With PBEsol+DMFT, we obtain for ordered MnP$_{0.25}$As$_{0.75}$ (Pm) a γ$_{el}$ of 21.20 mJ/(mol K²).

With r2SCAN, harmonic, at constant volume, we obtain for LaNi (Cmcm) a C$_{v}$ (r2SCAN, harmonic, T = 298 K) of 49.0 J/(mol K).

Calculations on Zn$_{2}$NiSeO$_{6}$ (C2/c) with r2SCAN+U yield a S$_{vib}$(50 K) of 9 J/(mol K), a S$_{vib}$(100 K) of 40 J/(mol K), a S$_{vib}$(200 K) of 113 J/(mol K), a S$_{vib}$(298 K) of 178 J/(mol K), a S$_{vib}$(600 K) of 325 J/(mol K) and a S$_{vib}$(1000 K) of 446 J/(mol K).

Calculations on In2Ga2P3As (Cmm2) with r2SCAN meta-GGA yield a lowest q = 0 optical phonon frequency ν$_{opt}$ (minus sign if imaginary) of 68.16 cm^-1, a Cp (300 K) of 180.88 J/(mol K) and an entropy (298.15 K) of 243.84 J/(mol K).

Calculations on Y$_{3}$Zr$_{2}$TaN$_{6}$ (C2/m) with r2SCAN meta-GGA yield a formation energy relative to the convex hull of 45 meV per atom, a cohesion energy of 6.86 eV atom⁻¹, an electronic DOS g(E$_{F}$) of 0.27 per eV per atom, an unrenormalised electronic heat capacity coefficient of 7.6 mJ/(mol K²), a crystal density of 7.73 g/cm³ and a ΔH$_{f}$ (incl. SOC) of -1.825 eV atom⁻¹.

Calculations on LaNiSi (I4$_{1}$md) with PBEsol+DMFT yield a γ$_{el}$ of 6.492 mJ/(mol K²). As measured, it has a Sommerfeld coefficient of 8.88 mJ/(mol K²) (from the normal-state heat capacity, on a polycrystal).

With PBEsol+DMFT, we obtain for Ta$_{6}$FeAl$_{2}$ (P$\bar{6}$2m) a γ$_{el}$ of 14.184 mJ/(mol K²).

Calculations on UTc$_{2}$Cu (P4/mmm) with r2SCAN meta-GGA yield a formation energy relative to the convex hull of 9 meV per atom, a cohesion energy of 5.56 eV atom⁻¹, an electronic DOS g(E$_{F}$) of 0.79 per eV per atom, an unrenormalised electronic heat capacity coefficient of 7.44 mJ/(mol K²), a crystal density of 13.41 g/cm³ and a ΔH$_{f}$ (incl. SOC) of -0.130 eV atom⁻¹.

Calculations on Rh$_{2}$Cu (I4/mmm) with PBEsol+DMFT yield a γ$_{el}$ of 13.428 mJ/(mol K²).

Calculations on TbCoGa$_{4}$Ge (P4/mmm) with PBEsol+DMFT at 600 K with a fixed double counting (remark: 4f levels left out) yield a magnetic-ion character at the poorer band edge in DMFT, set to 0 if gapless or if a wide band determines the gap of 0.00 % and an electronic heat capacity coefficient by DMFT of 8.75 mJ/(mol K²).

Calculations on LiNi$_{2}$P$_{2}$ (I4/mmm) with PBEsol+DMFT yield a γ$_{el}$ of 6.835 mJ/(mol K²).

Calculations on Sc$_{4}$Co$_{2}$RhZn (R$\bar{3}$m) with r2SCAN meta-GGA yield a formation energy relative to the convex hull of 30 meV per atom, a cohesion energy of 4.56 eV atom⁻¹, an electronic DOS g(E$_{F}$) of 0.34 per eV per atom, an unrenormalised electronic heat capacity coefficient of 6.40 mJ/(mol K²) and a crystal density of 5.81 g/cm³.